DFT results

[r2SCAN+rVV10] monoclinic Au2SeCl6 (space group C2/c, monoclinic): average net Bader charge per Au atom = 0.35 e, average net Bader charge per Se atom = 1.31 e, average net Bader charge per Cl atom = -0.33 e
[r2SCAN+U+rVV10 and HSE06] Bi2FeO(SeO3)2Cl3 (space group P21/m): frequency of the most intense IR-active phonon = 501 1/cm, integrated intensity of the strongest infrared absorption band = 2077 km/mol, ΣI_IR = 11480 km/mol, highest polar longitudinal optical phonon frequency = 847 1/cm
[r2SCAN+SOC] tetragonal RhSbO4 (space group I4_1md, tetragonal) (remark: The undoped crystal's own electrons and holes change the coefficient by 10 μV/K or more up to 10¹⁸ per cm³ at 600 K and up to 10²⁰ at 900 K, and the second set's often at heavier doping and lower temperature too. Those values, of which some even have their sign reversed, hang on the gap, and on giving electrons and holes the same relaxation time. r2SCAN usually makes a gap too narrow. HSE06 gives these bands a gap of 1.98 eV): intrinsic electrical conductivity divided by the relaxation time at 600 K = 0.0089 ×10¹⁸ per Ω m s, intrinsic electrical conductivity divided by the relaxation time at 900 K = 0.17 ×10¹⁸ per Ω m s
[r2SCAN] rhombohedral Cu2O3 (space group R-3c, rhombohedral): closest Cu–O contact distance = 1.94 Å
[PET-OMat-S (machine-learned potential)] tetragonal GaNiRu2 (space group P4/mmm, tetragonal): mean atomic volume = 13.1 Å3/atom
[r2SCAN] Sc2MnIn (space group P4/mmm): mean atomic volume = 20.9 Å3/atom
[r2SCAN] Mg4Pd3 (space group R-3): bare intraband plasma frequency ħω_p = 6.10 eV, lowest of the three principal unscreened plasma energies = 6.03 eV, lowest plasmon energy = 12.06 eV, plasmonic FOM (−Re ε/Im ε) at 633 nm = 2.3, absorptance averaged over the solar spectrum in the opaque limit = 21 %, luminous transmittance of a 10 nm thick film = 51 %
[r2SCAN+rVV10] hexagonal MnNa6Se4 (space group P6_3mc, hexagonal): shear modulus G = 11.9 GPa, elastic modulus = 31.4 GPa, Poisson's ratio = 0.32, volumetric mass density = 3.15 g/cm^3, bulk modulus under hydrostatic loading = 28.9 GPa, universal elastic anisotropy index = 0.09
[r2SCAN with HSE06 band edges] Ba2Mg(BO3)2 (space group R-3m), Be on B's site (remark: further charges may be stable): (0/-) level relative to the valence band maximum = 1.32 eV, (0/-) level's depth below the conduction band minimum = 5.28 eV
[r2SCAN+rVV10 with HSE06 band edges] TeSe5 (space group C2), interstitial H, in the growth that favours it most: defect formation energy with EF halfway between the VBM and CBM = 1.60 eV
[r2SCAN+rVV10] monoclinic Bi3AgTe5 (space group C2/m, monoclinic): shear modulus G = 15.5 GPa, elastic modulus = 40.9 GPa, Poisson's ratio = 0.32, volumetric mass density = 7.67 g/cm^3, bulk modulus under hydrostatic loading = 36.5 GPa, universal elastic anisotropy index = 1.2
[r2SCAN with HSE06 band edges] cubic Sn4Zn3BaO12 (space group Im-3, cubic), nitrogen atom occupying an oxygen lattice site (NO): zero-phonon line energy E_ZPL for capture of a hole by the defect with charge -1 = 2.14 eV
[PBEsol] hexagonal TaSnS2 (space group P6_3/mmc, hexagonal): K0 = 83 GPa
[r2SCAN] rhombohedral Co9Zr2Hf (space group R-3m, rhombohedral), biaxial ε∥ = -1%, (0001) plane: length of lattice vector a = 4.678 Å, cell parameter along the c axis = 23.67 Å, volumetric mass density = 9.899 g/cm^3, mean nearest-neighbour (NN) spacing = 2.436 Å, minimum first-shell distance around Hf = 2.701 Å, maximum distance from Hf to its first-shell neighbors = 3.257 Å
[r2SCAN] tetragonal ordered Ba2.5Sr0.5Zn2 (space group P4/mmm, tetragonal): bare intraband plasma frequency ħω_p = 3.07 eV, lowest of the three principal unscreened plasma energies = 1.90 eV, lowest plasmon energy = 7.98 eV, plasmonic FOM (−Re ε/Im ε) at 633 nm = 0.61, absorptance averaged over the solar spectrum in the opaque limit = 36 %, luminous transmittance of a 10 nm thick film = 40 %
[HSE06] orthorhombic NbCrO4 (space group Pbcn, orthorhombic): calculated E_gap = 3.37 eV [measured: NbCrO4 (alloy, P42/mnm): band gap = 2.39 eV (UV-vis diffuse reflectance)]